Calculated properties

Q: What does DFT (r2SCAN) give for FeRu6Al5 (space group Cmmm)?
A: The C44 is 144 GPa, the C55 is 146 GPa and the C66 is 101 GPa.

Task: estimate the DFT (r2SCAN) result for Ga₂Co₃Y (space group P6̄2m).
Answer: V/N 15 Å^3/atom
In experiments on Ga2Co3Y (P6/mmm), the volume is 15.18 Å³/atom (diffraction).

Q: What does MS2 give for rutile FeF₂ (space group P4₂/mnm)?
A: The second-order elastic constant C33 is 172 GPa, the second-order elastic constant C44 is 33.4 GPa and the second-order elastic constant C66 is 76.8 GPa.
Experiment gives FeF2 (P42/mnm) a C33 of 173.2 GPa (298 K).

Q: What does r²SCAN+rVV10 give for WCu₂Se₄ (space group P4̄2m)?
A: The formation enthalpy is -0.4 eV atom⁻¹.

Task: estimate the DFT (r2SCAN) result for ordered Mg₀.₇₅Zn₀.₂₅O (space group Pm3̄m) (at 600 K).
Answer: 100 × F_cubic/F_harmonic at classical thermal displacements 18, Γ_4ph as a percentage of Γ_total for heat-carrying phonons 19 and percentage contribution of tunneling to thermal conductivity 8

Task: estimate the DFT (r2SCAN) result for AuCu₆Pd (space group P6̄m2).
Answer: C11 243 GPa, C12 144 GPa, C13 110 GPa, C33 267 GPa and C44 38.0 GPa

Q: What does DD-RSH-CAM give for a Ge-on-N antisite defect (Ge_N) in orthorhombic MgGeN₂ (site 4a at 0.1 0.14 0.41) (remark: further charges may be stable)?
A: The acceptor level (-/0) below E_c is 1.56 eV.

Q: What does DFT (r2SCAN) give for La2Ni4Ga3Al (space group P-4m2)?
A: The interband contribution to ε_2 at 0.5 eV is 99, the interband contribution to ε_2 at 0.75 eV is 53, the interband contribution to ε_2 at 1 eV is 34, the interband contribution to ε_2 at 1.25 eV is 21, the interband contribution to ε_2 at 1.5 eV is 19 and the interband contribution to ε_2 at 2 eV is 16.

Task: estimate the hybrid DFT (HSE06) result for Mg vacancy in Mg2ZnO3 (space group Cmc21).
Answer: double acceptor level (2-/-) above E_v 2.12 eV and double acceptor level (2-/-) below E_c 2.18 eV

Task: estimate the hybrid DFT (HSE06) result for AuK₅As₂ (space group R3̄m).
Answer: V/N 32 Å^3/atom
When AuK5As2 (P63/mmc) is measured, the volume is 34.15 Å³/atom (diffraction).

Task: estimate the DFT (r2SCAN) result for Nb₂Ta₂Ti₂C₃ (space group C2/m).
Answer: shortest Ta nearest-neighbour distance 2.167 Å and largest Ta–ligand distance in the first coordination shell 2.182 Å

Task: estimate the DFT (r2SCAN) result for SnPdYb (space group Pnma).
Answer: C44 34.9 GPa, C55 19.6 GPa and C66 27.8 GPa

Q: What does DFT (r2SCAN) give for Ca3Pt4Si4 (space group Immm)?
A: The mean Bader charge on calcium atoms is 1.45 e, the mean Bader charge on platinum atoms is -1.59 e and the mean Bader charge on silicon atoms is 0.51 e.

Task: estimate the r²SCAN+rVV10 with HSE06 band edges result for Ag on In's site in Ag2In2TeSe3 (space group C2) (remark: further charges may be stable).
Answer: unpaired electron number in the q = -1 state 1 and unpaired electron number in the q = -2 state 0.00

Q: What does hybrid DFT (HSE06) give for Fe₄K₁₄O₁₃ (space group P2₁/c)?
A: The calculated band gap is 3.4 eV.

Q: What does r²SCAN+rVV10 with HSE06 band edges give for N incorporated on the S sublattice (N_S) in emplectite CuBiS₂ (site 4c at 0.38 0.25 0.68, in the growth that favours it most) (remark: further charges may be stable)?
A: The E_f(q = +1, E_F = E_VBM) is 3.26 eV and the E_f(q = -1, E_F = E_VBM) is 3.14 eV.